DFT (LDA) gives FeIr5 (Cmmm) (+2.4% uniaxial strain along [100]) a net magnetization of 0.00 Bohr magnetons per atom. MACE-MPA-0 (machine-learned potential) gives orthorhombic Ba<sub>2</sub>Ti<sub>2</sub>O<sub>5</sub> (Pmmm) an average volume per atom of 14.8 Å³ per atom. DFT-r2SCAN gives trigonal Li<sub>2</sub>BaSrAsP (P3m1) a non-SOC r2SCAN band gap of 1.34 eV. DFT-r2SCAN predicts that IrSi on CdSe(0001) has an interfacial energy γ of 1.62 J m-2. When Zn2PN3 (Cmc21) is measured, the band gap is 3.7 eV (powder, diffuse reflectance). DD-r2SCANH with spin-orbit coupling predicts that wurtzite-derived Zn<sub>2</sub>PN<sub>3</sub> has a computed band gap E<sub>g</sub> of 4.74 eV. DFT-r2SCAN gives trigonal Sm<sub>2</sub>O<sub>2</sub>(CN<sub>2</sub>) (P-3m1) an average on-site harmonic force constant for samarium of 238 N/m, an average on-site harmonic force constant for carbon of 861 N/m, an average on-site harmonic force constant for oxygen of 183 N/m and an average on-site harmonic force constant for nitrogen of 483 N/m. r2SCAN+D3(BJ) gives CuAu-ordered AlGaN<sub>2</sub> a computed band gap E<sub>g</sub> of 3.49 eV. DFT-PBEsol gives tetragonal PdNiSn<sub>4</sub> (P4/mmm) (at 6 GPa) an average volume per atom of 20.0 Å³ per atom.